Computed values

AuNiPd4Sn4 (Pm) by LDA → computed bandgap energy 0.00 eV
GeP2Sr (C2/c) by HSE06 → computed bandgap energy 1.60 eV
Ba2Mo2N4Sn (I4/mmm) by r2SCAN → computed bandgap energy 0.00 eV
LiNiVO4 (Imma) by r²SCAN+U → computed bandgap energy 2.98 eV
IrLuO6Ra2 (Fm-3m) by r2SCAN → computed bandgap energy 0.00 eV
YSc2N3 (Immm) by r2SCAN → computed bandgap energy 0.40 eV
GeN4SiZn2 (Pmn2_1) by r2SCAN → computed bandgap energy 2.48 eV
Al4Ca2PdZn3 (P-4m2) by r2SCAN → computed bandgap energy 0.00 eV
Mg2ScZr2 (I4/mmm) by PBEsol → computed bandgap energy 0.00 eV
BO3SbSr3 (P6_3/mmc) by r2SCAN → computed bandgap energy 2.59 eV
SrCo3(CO3)4 (R3) by HSE06 → computed bandgap energy 4.67 eV
Nb6NiPt (Pm-3) by HSE06 → computed bandgap energy 0.00 eV
AlNiTa4 (P4/mcc) by r2SCAN → computed bandgap energy 0.00 eV
Mo5Ru2 (C2/m) by PBEsol → computed bandgap energy 0.00 eV
Sn5S4Te (C2/m) by HSEsol → computed bandgap energy 0.00 eV
HfMo3Se2Te6 (P3m1), -2.4% uniaxial strain along [0001] by HSE06 → computed bandgap energy 0.00 eV
SrTaO3 (P4/mbm) by HSE06 → computed bandgap energy 0.00 eV
CsK2LaO8V2 (P2_1/m) by HSE06 → computed bandgap energy 5.33 eV
N (C2/c), +2% uniaxial strain along [001] by HSE06+D3(BJ) → computed bandgap energy 9.57 eV; vs experiment: N2 (Pa-3): optical gap = 8.5 eV (film, 6 K, VUV absorption)
GeHgLi2S3Se (Cm) by r²SCAN-L → computed bandgap energy 1.68 eV
Rb3Np3ZrSe8 (R-3m) by HSE06 → computed bandgap energy 1.32 eV
Mn3Na4Se8U (R-3m) by HSE06 → computed bandgap energy 0.00 eV
ScCoH3 (Cmcm) by HSE06 → computed bandgap energy 0.49 eV
C2N2Se3 (Pnma), at 2 GPa by HSE06+D3(BJ) → computed bandgap energy 2.75 eV